KAgCl4 (C2/c) by r2SCAN+rVV10 shifted to the HSE06 gap → refractive index at 589 nm nearly normal to the bc plane 2.84, index of refraction at 589 nm for light polarized 8° from the c-axis 3.07, real part of the refractive index for E ∥ b at 589 nm 3.60
Fr2NbF6 (C2/m) by r²SCAN → spontaneous magnetization 0.064 T
Fe2AlB2 (P4/mbm) by r2SCAN + spin-orbit coupling → magnetic anisotropy constant K -2.15 MJ/m³, E_MCA -0.29 meV per magnetic atom, μ₀M_spin 0.79 T; vs observed: Fe2AlB2 (Cmmm): net moment = 0.48 μB/atom (at 2 K, by magnetometry, on a single crystal)
Mg4PdBi (C2/c) by r²SCAN → plasma frequency 3.47 eV, rms Fermi velocity ⟨v_F²⟩^(1/2) 5.73 ×10⁵ m/s, ρλ 25.6 ×10⁻¹⁶ Ω m², lowest Drude plasma frequency 2.85 eV, Drude plasma energy (maximum over directions) 4.19 eV, ρλ product along the best axis 20.0 ×10⁻¹⁶ Ω m²
(102)-oriented GdCuAs2 surface (P4/nmm), CuAs-terminated, with Gd beneath by r²SCAN → work function Φ 3.92 eV
Sr2ZnBiN (P21/m) by r2SCAN+rVV10 → average frequency weighted by the Sr partial VDOS 116 cm⁻¹, average frequency weighted by the Zn partial VDOS 162 cm⁻¹, average frequency weighted by the Bi partial VDOS 78 cm⁻¹, average frequency weighted by the N partial VDOS 359 cm⁻¹
Cu(IO3)2 (P21/m) by r2SCAN+U+rVV10 → average volume per atom 14.1 Å³/atom
CuAuIn2S4 (Fmm2), Mg substituting for Cu, in the growth that favours it most by r2SCAN with HSE06 band edges → defect formation energy at the valence band maximum (q = +1) -0.47 eV, defect formation energy at the valence band maximum (q = 0) 1.26 eV
Hf2Mn (P-3m1) by r²SCAN → unscreened Drude plasma energy 1.72 eV, minimum principal-axis bare plasma energy ħω_p,min 1.54 eV, energy of the lowest plasmon mode 17.04 eV, plasmonic quality factor −ε1/ε2 at 633 nm 0.21, solar absorptance at zero transmittance 40 %, light transmittance τv of a 10 nm layer 24 %
glassy TiO2–Ta2O5–ZrO2–Al2O3 (52.2 mol% TiO2, 14.3 mol% Ta2O5, 23.6 mol% ZrO2, 9.9 mol% Al2O3) by r2SCAN+rVV10 (remark: a learned potential made the glass) → density ρ 5.223 g/cm³, Young's modulus 117.099 GPa, average coordination number of the cations 5.680, avg. bond length 1.977 Å, formation energy -3.277 eV per atom
RbKZn2Sb2 (P-3m1) by r2SCAN+rVV10 → NN Zn–Sb separation 2.61 Å, NN K–Zn separation 3.66 Å, NN Rb–Sb separation 3.81 Å
Nb2TiGeC4 (P3m1) by GGA-PBEsol → electronic density of states near the Fermi level (within about 0.2 eV) 0.421 states/eV per atom, Hill shear modulus 46.69 GPa, VRH Young's modulus 129.0 GPa, C11 269.8 GPa, C12 135.8 GPa, C13 167.9 GPa